Calculated properties

* luzonite-type In0.25Ga0.75P in P-43m: r²SCAN average volume per atom 21.6 Å3/atom
* TcPt3O6 in Cmmm: HSE average volume per atom 11.1 Å3/atom
* Hf3SnO8 in P1: PBE0 average volume per atom 11.7 Å3/atom
* Ta4AlC3 MAX phase: RPBE average volume per atom 13.1 Å3/atom; vs experiment: volume = 12.64 Å³/atom (293 K, diffraction)
* ordered Hg0.75Cd0.25Se0.5Te0.5 in R3m: r²SCAN average volume per atom 32.3 Å3/atom
* barium zincate in Cmcm, pressure: 5 GPa: rigid-ion Morse (force field) average volume per atom 14.7 Å3/atom; vs experiment: BaZnO2 (P3121) at ambient pressure: volume = 17.00 Å³/atom (diffraction)
* SrBi3 in Immm: r2SCAN+rVV10 average volume per atom 32.3 Å3/atom
* Sn2Ge2Si3 in R3m, under biaxial strain of +1.6% in the (0001) plane: r²SCAN average volume per atom 25.5 Å3/atom
* ordered Mg0.5Zn0.5S in P3m1: PET-MAD-S 1.6 (machine-learned potential) average volume per atom 21.2 Å3/atom
* Na6BaSn2O6 in R-3: r²SCAN average volume per atom 16.3 Å3/atom
* HoAu2Si2 in I4/mmm: r²SCAN average volume per atom 18.2 Å3/atom
* Sc4PtNi2Al in R-3m, under biaxial strain of -1% in the (0001) plane: PET-OMAD-S (machine-learned potential) average volume per atom 16.6 Å3/atom
* C54 titanium disilicide: AM05 average volume per atom 13.7 Å3/atom; vs experiment: volume = 14.14 Å³/atom (diffraction)
* LiAl4O5(OH)3 in R3m: r²SCAN average volume per atom 7.8 Å3/atom
* NaFeP in P4/nmm, pressure: 1.5 GPa: r²SCAN average volume per atom 15.3 Å3/atom
* orthorhombic perovskite barium titanate: GGA-PBEsol average volume per atom 12.7 Å3/atom; vs experiment: volume = 12.87 Å³/atom (diffraction)
* Gd2Y2O4TeF2 in I4/mmm: HSE average volume per atom 16.2 Å3/atom
* Na3TlIn2Br6 in C2/m: r2SCAN+rVV10 average volume per atom 30.3 Å3/atom
* BiRh2O5 in Cmcm: r²SCAN average volume per atom 12.1 Å3/atom
* ordered AuGaSe1.5S0.5 in C2: r²SCAN average volume per atom 24.0 Å3/atom
* Sr3Au4As2 in C2/m: r2SCAN+rVV10 average volume per atom 24.5 Å3/atom
* Ca4AsSeSCl in I-4m2, -1% uniaxial strain parallel to [100]: GGA-PBEsol average volume per atom 24.2 Å3/atom
* NaTcCl5 in C2/c: r2SCAN+rVV10 average volume per atom 23.9 Å3/atom
* ScRhS in F-43m: optB88-vdW average volume per atom 17.6 Å3/atom
* C16H8N4 in P21/c: r2SCAN+rVV10 average volume per atom 10.0 Å3/atom; vs experiment: volume = 10.64 Å³/atom (296 K, diffraction)
* ordered W0.5Mo0.5C in P-6m2: r²SCAN average volume per atom 10.4 Å3/atom
* BiNi2Te2 in R-3m: r2SCAN+rVV10 average volume per atom 21.9 Å3/atom
* fluorite calcium fluoride: vdW-DF average volume per atom 14.5 Å3/atom; vs experiment: volume = 13.58 Å³/atom (diffraction)
* V4Cr5Al in P4/mmm: r²SCAN average volume per atom 13.1 Å3/atom
* post-perovskite MgGeO3 in Cmcm, -0.5% biaxial strain in the (100) plane: TPSS average volume per atom 9.3 Å3/atom; vs experiment: unstrained MgGeO3 (C2/c): volume = 10.88 Å³/atom (293 K, diffraction)
* AgAsSe in P-3m1: r2SCAN+D3(BJ) average volume per atom 25.3 Å3/atom
* ordered BaTe0.75S0.25 in P2/c: r2SCAN+rVV10 average volume per atom 40.5 Å3/atom